DFT results

crystal & symmetry & theory & result & experiment \\
\hline
D022 VPd3 & I4/mmm & r²SCAN & shear modulus 76 GPa; Young's modulus 202 GPa & VPd3 (alloy, Fm-3m): shear modulus = 68.5 GPa (ultrasonic sound velocities at 10 MHz) \\
monoclinic yttrium gallium sulfide (Y₆Ga₂S) & #14 & r²SCAN & shear modulus 34.7 GPa; Young's modulus 86.9 GPa; Poisson ratio 0.25; density 4.80 g/cm³; hydrostatic bulk modulus 58.5 GPa; universal anisotropy index 0.32 & - \\
tetragonal yttrium manganese zinc carbide (Y₂MnZnC) & #123 & r²SCAN & shear modulus 63.0 GPa; Young's modulus 153 GPa; Poisson ratio 0.21; density 5.39 g/cm³; hydrostatic bulk modulus 87.7 GPa; universal anisotropy index 0.39 & - \\
cubic palladium gold selenide (Pd₄AuSe₈) & #216 & r²SCAN & shear modulus 15.6 GPa; Young's modulus 42.9 GPa; Poisson ratio 0.38; density 7.02 g/cm³; hydrostatic bulk modulus 58.9 GPa; universal anisotropy index 1.7 & - \\
NaHf4Cu2Si4P2Se2Cl & I4/mmm & r²SCAN+rVV10 & shear modulus 46 GPa; Young's modulus 116 GPa & - \\
orthorhombic thallium palladium selenide (Tl₂PdSe₂) & #55 & r²SCAN+rVV10 & shear modulus 11.1 GPa; Young's modulus 30.6 GPa; Poisson ratio 0.38; density 8.82 g/cm³; hydrostatic bulk modulus 41.6 GPa; universal anisotropy index 2.0 & - \\
CsLiLa2O4 & Cmcm & r²SCAN & shear modulus 35.4 GPa; Young's modulus 92.3 GPa; Poisson ratio 0.30; density 5.62 g/cm³; hydrostatic bulk modulus 78.6 GPa; universal anisotropy index 0.54 & - \\
B2 ThSb & - & r²SCAN+rVV10 & shear modulus 41.7 GPa; Young's modulus 108 GPa; Poisson ratio 0.29; density 10.2 g/cm³; hydrostatic bulk modulus 84.8 GPa; universal anisotropy index 0.31 & bulk modulus = 99 GPa (8-coordinate, high-pressure phase) \\